Computed values

r²SCAN gives ZrCo2Al5 (space group I4/mmm) a bulk modulus of 132 GPa.
r²SCAN predicts that Co5Si (space group Cmmm) has a ΔEf of -0.14 eV per atom.
GGA-PBEsol gives ScCdGa (space group P-6m2, no. 187) a density of states N(E) averaged over approximately EF ± 0.2 eV of 0.657 states/eV per atom and an average vF of 4.656 10⁵ m/s.
r²SCAN gives In2GaP3 (space group I-4m2, no. 119) (ε_biax = -1.5% in the (001) plane) a calculated band gap of 1.27 eV.
r²SCAN gives Rb2Ga2O(PO4)2 (space group P-1, no. 2) a shortest P–O bond length of 1.49 angstrom, a shortest Ga–O bond length of 1.76 angstrom and a shortest Rb–O bond length of 2.82 angstrom.
DD-RSH-CAM predicts that an interstitial H atom (H_i) in half-Heusler ScPdSb (space group F-43m, no. 216) has a (0/-) thermodynamic transition level above the valence band edge of 0.02 eV and a (0/-) thermodynamic transition level below the conduction band edge of 0.29 eV.
r²SCAN gives CaNi5Sn3 (space group Cmcm, no. 63) an interband contribution to ε2 at 3 eV of 9.4 and an interband contribution to ε2 at 5 eV of 7.5.
rVV10 predicts that Sn2GeSSe5 (space group P3m1) has a GH of 14.05 GPa, a modulus of elasticity (Hill average) of 37.32 GPa, an elastic modulus C11 of 87.86 GPa, an elastic modulus C12 of 34.37 GPa, an elastic modulus C13 of 24.68 GPa and an elastic modulus C33 of 31.98 GPa.
r2SCAN+rVV10 gives LaAgSn2Te4 (space group P2/m, no. 10) an EFG Vzz (Ag) of 2.11 ×10²¹ V/m², an asymmetry parameter of the electric field gradient at Ag of 0.12, an EFG Vzz (La) of -2.44 ×10²¹ V/m², an asymmetry parameter of the electric field gradient at La of 0.20, a magnitude of e²qQ/h at the La site of 12.1 MHz and a maximum lanthanum nuclear quadrupole resonance (NQR) frequency of 2.59 MHz.
r²SCAN predicts that EuMgH4 (space group Cmc21) has an effective density of states at the valence band edge at room temperature of 2e+20 cm⁻³, an energy separation to the next valence band of the same spin of 0.09 eV and a ΔE to VB top of opposite spin of 2.38 eV.
In the lab, CaCuP2O7 (P21/c) shows a volume of 11.77 Å³/atom (diffraction). r2SCAN+U predicts that CaCuP2O7 (space group P21/c, no. 14) has an atomic volume of 11.8 Å^3/atom.
GGA-PBEsol gives Ba2BiSbO6 (space group C2/m, no. 12) a formation energy referenced to the C2/m phases of BaBiO3 and BaSbO3 of -115.5 meV atom⁻¹.
r2SCAN+U gives Bi2CoSbO8 (space group Cmmm, no. 65) a bulk modulus of 163 GPa.
r²SCAN gives MnIn4SnS8 (space group R3m) (at 300 K) a 100 × F_cubic/F_harmonic at classical thermal displacements of 20, a four-phonon scattering as a percentage of all scattering of heat-carrying phonons of 6 and a tunnelling contribution as a percentage of thermal conductivity of 10.
r²SCAN gives PaMn2Si2C (space group P4/mmm, no. 123) a net spin moment of 0.00 μB per atom.
AM05 predicts that BaCa2O3 (space group Immm) has a wavenumber of the lowest-lying optical phonon at the Brillouin zone centre (negative if imaginary) of -103.7 cm-1.
r²SCAN predicts that YNb2Ir2 (space group I4/mmm, no. 139) has a shortest Nb–Ir bond length of 2.57 angstrom and a shortest Y–Ir bond length of 3.39 angstrom.
r²SCAN gives β-calcium pentafluoroaluminate a clamped-ion dielectric permittivity ε(∞) of 1.97, a lattice contribution to the permittivity ε_latt of 4.02, a refractive index of 1.40, a n_max − n_min of 0.006, a reflectance in the transparent region below the gap of 0.028 and an electronic polarizability αe of 5.26 Å³ per formula unit.
HSE06 with spin–orbit coupling gives CB electrons in Hf2TiS6 (space group C2/m, no. 12) a S at carrier concentration 1e+18 cm⁻³ and T = 900 K of -719 μV/K, a S at carrier concentration 1e+19 cm⁻³ and T = 900 K of -553 μV/K, a S at carrier concentration 1e+20 cm⁻³ and T = 900 K of -355 μV/K and a S at carrier concentration 1e+21 cm⁻³ and T = 900 K of -163 μV/K.
HSE predicts that C10H18Cl4CuN4 (space group P-1, no. 2) has a calculated band gap of 2.70 eV.
r²SCAN gives Mg on InAs(110) a γ_int of -0.404 J m-2.
r²SCAN gives Pr3WO6(BO3) (space group P63, no. 173) (T = 300 K) a phonon frequency below which 50% of the heat is carried of 46 cm-1 and a phonon frequency below which 90% of the heat is carried of 133 cm-1.
HSE06 with spin–orbit coupling predicts that an InxGa1−xSb (x = 0.375)/In0.875Ga0.125As0.625Sb0.375 heterostructure on InAs(001) (remark: a layer has next to no gap) has a band offset CBM(In0.875Ga0.125As0.625Sb0.375) − CBM(In0.375Ga0.625Sb) of -0.646 eV, a band offset VBM(In0.375Ga0.625Sb) − VBM(In0.875Ga0.125As0.625Sb0.375) of 0.329 eV, a calculated Eg(In0.375Ga0.625Sb) of 0.345 eV and a calculated Eg(In0.875Ga0.125As0.625Sb0.375) of 0.0276 eV.
HSE gives the Zn–Mg complex (ZnAl–MgAl) in wurtzite aluminum nitride (space group P63mc, no. 186) a (+/0) thermodynamic transition level above the valence band edge of 0.17 eV, a (+/0) thermodynamic transition level below the conduction band edge of 5.43 eV, a (0/-) thermodynamic transition level above the valence band edge of 0.60 eV, a (0/-) thermodynamic transition level below the conduction band edge of 5.00 eV, a (-/2-) thermodynamic transition level above the valence band edge of 1.73 eV and a (-/2-) thermodynamic transition level below the conduction band edge of 3.87 eV.